DFT results

PET-OMat-S (machine-learned potential) run on tetragonal Mn3Al2Zr (P4/mmm, #123) (remark: doubtful: it relaxed to a cell whose proportions differ from the given one's by over 8%) finished: bulk modulus B0 = 102 GPa
DFT-PBEsol run on orthorhombic Ag3AsS4 (Pmn21, #31), under +4.5% shear between [100] and [010] (remark: doubtful: the gap is so narrow that the bands may be inverted) finished: hole eff. mass (directional harmonic avg.) = 0.226 mₑ
DFT (r2SCAN) run on GaAlN2 (Pmc21) finished: Psp = 135 μC/cm², upper limit of the energy barrier to polarisation reversal = 209 meV/atom, polar double-well depth (upper bound) = 209 meV/atom, ideal polarisation reversal field (upper limit) = 42.3 MV/cm, E_nonpolar − E_polar = 209 meV/atom
r2SCAN+rVV10 run on monoclinic Ti2HfTe4 (C2/m, #12) finished: occupied Te 5p band centre relative to EF = -3.81 eV
DFT (r2SCAN) run on Mn3AlB4 (Pmmm) finished: shear modulus = 143 GPa, Young's modulus = 326 GPa, Poisson's ratio = 0.14, density ρ = 5.47 g/cm3, bulk modulus = 139 GPa, universal anisotropy index A^U = 0.69
r2SCAN+rVV10 run on triclinic PdPb2CsBr8 (P-1, #2) finished: Pd 4d-band center vs. VBM (occupied states) = -3.11 eV, bromine 4p occupation number per atom = 5.4, Br 4p-band center vs. VBM (occupied states) = -2.03 eV
r2SCAN+rVV10 run on YOBr/SnSe2 bilayer finished: interface binding energy = 11.0 meV/Å^2, d_int = 3.56 Å, interface dipole potential step = -0.0655 eV
DD-r2SCANH run on 1T-PtS2, under +4.5% shear between [11-20] and [0001] finished: computed energy band gap = 1.06 eV; vs experimental value: unstrained PtS2 (P-3m1): band gap = 0.95 eV
r2SCAN+rVV10 run on CoNbTe2 (P21/c) finished: largest sphere-integrated spin magnetic moment = 1.23 Bohr magnetons, average spin splitting within 1 eV below the valence band maximum = 0.048 eV, average spin splitting within 1 eV above the conduction band minimum = 0.048 eV, maximum current spin polarization = 6 %, energy of the lowest competing magnetic order relative to the lowest altermagnetic order = -5.6 meV per magnetic atom
DD-RSH-CAM with spin-orbit coupling run on monoclinic ZnBiO2Cl (P21/m, #11) finished: computed minimum direct energy gap less the fundamental gap with the dielectric-dependent range-separated hybrid DD-RSH-CAM = 0.40 eV
DFT (r2SCAN) run on monoclinic FeMnBiSr3Sb2O12 (Cc, #9), (010) surface finished: surface energy per unit area = 1.27 J/m2
r2SCAN+rVV10 run on monoclinic AuAg2Te2 (C2/m, #12) finished: interband contribution to ε2 at 0.5 eV = 1.2, interband contribution to ε2 at 0.75 eV = 6.1, interband contribution to ε2 at 1 eV = 16, interband contribution to ε2 at 1.25 eV = 24, interband contribution to ε2 at 1.5 eV = 14, interband contribution to ε2 at 2 eV = 9.7
DFT (r2SCAN) run on orthorhombic RhPtCuS4 (Imma, #74), for T = 300 K finished: phonon frequency below which 50% of the heat is carried for a grain size of 100 nm = 75 1/cm, phonon frequency below which 90% of the heat is carried for a grain size of 100 nm = 156 1/cm
MACE-MPA-0 (machine-learned potential) run on Ta2RuNiSi2 (R3m), (11-20) surface, 4.1 Å film finished: surface energy per unit area = 1.97 J/m2
r2SCAN with HSE06 band edges run on HfGe on Si(001) finished: barrier height ΦBn = 0.34 eV, barrier height ΦBp = 0.78 eV
DFT (r2SCAN) run on TaWAl2 (Pm) finished: real relative permittivity (n² − k²) at 633 nm = 8.9, imaginary dielectric function ε2(633 nm) = 24
DFT (LDA) run on V2Ni5Pd (I4/mmm) (remark: doubtful: it includes the strain energy of another functional's geometry) finished: E_form = -0.14 eV/atom
HSEsol run on monoclinic TaCl4 (C2/m, #12) finished: unit cell dimension a = 12.455 Å, lattice parameter b = 6.710 Å, unit-cell parameter c = 8.555 Å, angle between the a and c axes = 131.10 °; vs experimental value: a = 11.898, b = 6.775, c = 8.145 Å (diffraction cell quoted from ICSD 402406, on the paper's own axes)
DFT (r2SCAN) run on hexagonal NiEr2As2 (P63/mmc, #194), (0001) surface, top layer NiAs, then Er and, on the other side, top layer Er, then As finished: γ_avg = 2.04 J/m2, mean surface stress (fxx + fyy)/2 (tension positive) = 2.1 N/m
DFT (r2SCAN) run on triclinic VPdSrO5 (P-1, #2), for T = 600 K finished: lattice thermal conductivity κL = 2.3 W/(m·K), phonon thermal conductivity of the isotopically pure crystal = 2.4 W/(m·K), lattice thermal conductivity at a crystallite size of 100 nm = 2.1 W/(m·K), thermal diffusivity of the lattice = 0.83 mm²/s, CV = 2.82 MJ/(m³ K), heat-capacity-weighted mean anharmonic linewidth relative to frequency (%) = 5.4
r2SCAN+rVV10 run on monoclinic Sn5SeS4 (C2/m, #12) finished: atomic volume = 24.7 Å³ per atom
DFT (r2SCAN) run on orthorhombic InRhRuSc (Pmmm, #47) finished: ωp (E ∥ a) = 4.6 eV, ωp (E ∥ b) = 4.6 eV, ħω_p,c = 4.8 eV
DFT-PBEsol run on Pd (Fm-3m) finished: e-ph coupling constant = 0.329, electron mean free path (EMFP) at 300 K = 7.671 nm
DFT (r2SCAN) run on orthorhombic V2Ni3S8 (Pbam, #55) finished: dE_g/dP = -4.3 meV/GPa, computed band-gap deformation potential dE_g/d ln V = 0.16 eV, computed direct band gap deformation potential ∂Eg,dir/∂ln V = 1.38 eV, bulk modulus = 36.4 GPa